crystal & space group & theory & αV/3 (300 K) [10⁻⁶/K] & thermodynamic Grüneisen parameter γth at 300 K & constant-pressure heat capacity (Cp) at 300 K [J/(mol K)] & standard entropy at 298.15 K [J/(mol K)] & lab value \\
\hline
sphalerite zinc telluride (ZnTe) & - & PET-OMAD-S (machine-learned potential) & 8.317 & 0.860 & 48.36 & 81.66 & linear thermal expansion coefficient 8.19 10⁻⁶/K (cubic, 283 K), Grüneisen parameter 0.07 (zincblende, low-temperature limit, from thermal expansion), heat capacity 51 J/(mol K) (sphalerite, 298 K), standard entropy 78.2 J/(mol K) (298 K) \\
rock salt calcium selenide (CaSe) & - & LDA & 13.60 & 1.451 & 48.20 & 67.82 & heat capacity 11.5 cal/(mol K) (298.15 K), standard entropy 67 J/(mol K) (B1, 298.15 K) \\
rock salt barium telluride (BaTe) & - & PBEsol & 14.83 & 1.464 & 50.18 & 100.24 & standard entropy 99.6 J/(mol K) (298 K) \\
cubic lithium iodide (LiI) & - & PBEsol & 45.73 & 2.023 & 51.78 & 82.82 & linear thermal expansion coefficient 56 10⁻⁶/K (273 to 350 K), Grüneisen parameter 2.22 (298.15 K, thermodynamic), heat capacity 50.28 J/(mol K) (298.15 K), standard entropy 86.7 J/(mol K) (cubic, 298 K) \\
AgGaTe2 & I-42d & PET-OMAD-S (machine-learned potential) & 8.472 & 0.876 & 97.24 & 178.00 & linear thermal expansion coefficient 4.2 10⁻⁶/K, standard entropy 186.8 J/(mol K) (298 K, EMF) \\
aluminum antimonide (AlSb) & F-43m & PET-OMAD-S (machine-learned potential) & 2.590 & 0.299 & 45.50 & 65.04 & linear thermal expansion coefficient 3.7 10⁻⁶/K (zincblende, 300 K), Grüneisen parameter 0.6 (high-temperature value, thermal expansion), heat capacity 46.4 J/(mol K) (zincblende, 298.15 K), standard entropy 15.53 cal/(mol K) (298 K) \\
rock salt lithium chloride (LiCl) & Fm-3m & PBEsol & 41.12 & 1.863 & 49.00 & 57.28 & linear thermal expansion coefficient 44 10⁻⁶/K, Grüneisen parameter 1.81 (NaCl structure, from thermal data), heat capacity 47.99 J/(mol K) (298 K), standard entropy 59.3 J/(mol K) (cubic, 298 K) \\
B1 titanium carbide (TiC) & - & PBEsol & 5.508 & 1.565 & 34.08 & 23.68 & linear thermal expansion coefficient 7.2 10⁻⁶/K (cubic), heat capacity 32.6 J/(mol K) (cubic, ceramic, 293 K), standard entropy 24.3 J/(mol K) (B1, 298 K) \\
AlB2-type tantalum diboride (TaB2) & P6/mmm & PBEsol & 6.025 & 1.888 & 50.28 & 47.40 & linear thermal expansion coefficient 8.46 10⁻⁶/K (hexagonal), heat capacity 48.12 J/(mol K) (298.15 K), standard entropy 46 J/(mol K) (hexagonal, 298 K) \\
ordered Zr0.5Ti0.5C & P4/mmm & PET-OMAD-S (machine-learned potential) & 7.981 & 1.982 & 37.62 & 31.64 & - \\
intermetallic YCu & Pm-3m & PET-OMAD-S (machine-learned potential) & 14.40 & 1.554 & 49.60 & 85.08 & - \\
zirconium monophosphide (ZrP) & Fm-3m & PBEsol & 8.369 & 1.782 & 45.52 & 54.02 & - \\